DFT results

compound  space group  case  method  lattice thermal conductivity along [001] at 300 K obtained by solving the BTE with r2SCAN force constants [W m⁻¹ K⁻¹]  measured
Li2SiN4S  I-4  temperature: 300  r²SCAN  40.97  -
BePdSe2  P42/mmc  temperature: 300  r²SCAN  17.52  -
SrGa$_{4}$Se$_{7}$  Pc  temperature: 300, grain: 20  r²SCAN+rVV10  0.56  -
PbSnS2  P21/m  temperature: 300  r²SCAN+rVV10  1.02  PbSnS2 (alloy, Pnma): thermal conductivity = 0.4 W/(m K) (95% dense, 295 K, laser flash)
CsBaVSe$_{4}$  Pnma  temperature: 300  r²SCAN  0.20  -
Cd$_{2}$SnGeP$_{4}$  I$\bar{4}$  temperature: 300, grain: 1  r²SCAN+rVV10  12.45  -
Cu₂MgSiTe₄  #121  temperature: 300, grain: 20  r²SCAN  5.23  -
Sr$_{3}$Mg$_{3}$Pt$_{5}$TiO$_{18}$  C2  temperature: 300  r²SCAN  2.80  -